Task: estimate the PET-OMat-S (machine-learned potential) result for Co3Cd2B2 (Cmmm).
Answer: volume 12 Å³ per atom

Q: What does r2SCAN give for SrNiF6 (R-3)?
A: The volume is 13 Å³ per atom.
In experiments on SrNiF6 (R-3m), the volume is 12.02 Å³/atom (diffraction).

Q: What does optB88-vdW give for YPd (Cmcm)?
A: The volume is 22 Å³ per atom.

Task: estimate the PBEsol result for Sc₅In₃ (P4/mmm).
Answer: volume 22 Å³ per atom